First-principles data

Pm3Ac2S4 (P-3m1); r2SCAN+rVV10; crystallographic density D_x 6.90 g/cm^3; energy relative to competing phases 38 meV/atom; total density of states (TDOS) at E_F 0.48 per eV per atom
cubic strontium chloride, biaxially strained by -1% in the (110) plane; PBEsol (remark: without LO-TO splitting); ω_max(Γ) 188 cm^-1
Na2HfSe3 (R-3, no. 148); r2SCAN+rVV10; crystallographic density D_x 5.45 g/cm^3; energy relative to competing phases 21 meV/atom; cohesive energy 4.35 eV/atom
Sr2MnO2(BO3) (Ima2, no. 46); r2SCAN+U; magnetization M 0.00 μB/atom
Cu2ZnB2S5 (C2, no. 5); HSE06; atomic volume 15.2 Å³ per atom
Pd2Cd3 (P-3m1); PET-OMAD-S (machine-learned potential); E_f -0.30 eV/atom
CoPtAl2 (010) surface (Pmc21, no. 26), d_slab = 5.2 Å; PBE; work function 4.31 eV
MgRh6PbB (F-43m, no. 216); a learned potential, at 300 K with vibrations, on a structure that the potential relaxed and DFT didn't; finite-temperature volume V at room temperature (MLIP, vibrations included) 14.22 Å³ per atom
In2GaSe3 (Cm, no. 8), two-dimensional crystal, 1L; PBE+D3(BJ); cleaving energy 0.30 J/m^2
KNaSb2S4 (C2); r2SCAN+rVV10; pressure dependence of the mean index of refraction d⟨n⟩/dP 75.02 10⁻³ per GPa; highest photoelastic stress coefficient 129.5 per TPa; maximum acousto-optic figure of merit M_2 for longitudinal waves 305.61 10⁻¹⁵ s³/kg; largest Brillouin scattering figure of merit n⁷p²/ρv 6236.3 10⁻⁹ m² s/kg
Na3BN2 (P21/c, no. 14), Ge_B, 1 of 4 replaced; PBE; total magnetic moment per cell 0.944 Bohr magnetons; highest spin moment of any atom 0.188 Bohr magnetons
Pt2CuAl (P3m1, no. 156); r2SCAN; Debye temperature (elastic) 314.0 K
fluorite-type lanthanum dihydride (Fm-3m, no. 225), biaxially strained by +0.5% in the (001) plane; PET-MAD-S 1.6 (machine-learned potential); atomic volume 15.3 Å³ per atom [measured: unstrained LaH2 (Fm-3m): volume = 15.00 Å³/atom (diffraction)]
calcite-type scandium borate (R-3c, no. 167), at p = 4.5 GPa; LDA; effective mass of electrons 1.35 m_e
SrBiO2I (Cmcm, no. 63); r2SCANh; atomic volume 23.2 Å³ per atom [measured: volume = 22.80 Å³/atom (diffraction)]
Li2Hg2Te3 (Imm2), temperature: 300, carriers: electrons, doping: 19; r2SCAN; μ_e (AMSET, 300 K, second-best axis) 268 cm2/V·s; polar optical phonon (POP) fraction of intrinsic electron scattering at room temperature 99 %; AMSET-calculated mobility at room temperature for an electron concentration of 10¹⁹ cm⁻³ 465 cm2/V·s; AMSET n-type conductivity at room temperature for n = 10¹⁹ cm⁻³ 744 S/cm; maximum figure of merit zT under electron doping at room temperature using an assumed lattice thermal conductivity 0.13; electron DP constant 2.9 eV